{"formula": "U2CoC2H", "sg": "Immm", "xc": "r2SCAN", "volume [Å³ per atom]": 12.5}
{"formula": "zinc cyanamide (ZnCN2)", "sg": "R-3m", "lab value": "ZnCN2 (I-42d): volume 13.16 Å³/atom (293 K, diffraction)", "xc": "PET-OMat-S (machine-learned potential)", "volume [Å³ per atom]": 11.0}
{"formula": "BaMoAsO6", "sg": "P312", "xc": "HSE06", "volume [Å³ per atom]": 14.4}
{"formula": "ScAuAg", "sg": "I4mm", "case": "+1% uniaxial strain along [110]", "xc": "OFR2", "volume [Å³ per atom]": 18.1}
{"formula": "VTl2F4", "sg": "I4/mmm", "xc": "HSE06", "volume [Å³ per atom]": 17.8}
{"formula": "ScNb3O6", "sg": "P-62m", "xc": "HSE06", "volume [Å³ per atom]": 11.9}
{"formula": "YZnAsO", "sg": "P4/nmm", "xc": "HSE06", "volume [Å³ per atom]": 17.3}
{"formula": "ordered Sc2Ga2.5Al0.5", "sg": "P4/m", "xc": "r2SCAN", "volume [Å³ per atom]": 18.5}
{"formula": "SmCu4Al8", "sg": "I4/mmm", "xc": "r2SCAN", "volume [Å³ per atom]": 15.1}
{"formula": "IrRh2Pt", "sg": "I-4m2", "xc": "LDA", "volume [Å³ per atom]": 13.8}
{"formula": "ScHfTi2Sb2", "sg": "I4mm", "xc": "r2SCAN", "volume [Å³ per atom]": 20.6}
{"formula": "ZrGaSb", "sg": "Fdd2", "xc": "r2SCAN", "volume [Å³ per atom]": 20.5}
{"formula": "LaPt2B", "sg": "P6_222", "lab value": "volume 17.38 Å³/atom (diffraction)", "xc": "r2SCAN", "volume [Å³ per atom]": 17.7}
{"formula": "Ge0.625Sn0.375S", "sg": "Pnma", "case": "random substitutional alloy", "xc": "r2SCAN+rVV10", "volume [Å³ per atom]": 22.5}
{"formula": "AuHg4", "sg": "I4/m", "xc": "r2SCAN+SOC", "volume [Å³ per atom]": 23.6}
{"formula": "zinc-blende SiGe", "sg": "F-43m", "xc": "HSE06", "volume [Å³ per atom]": 21.4}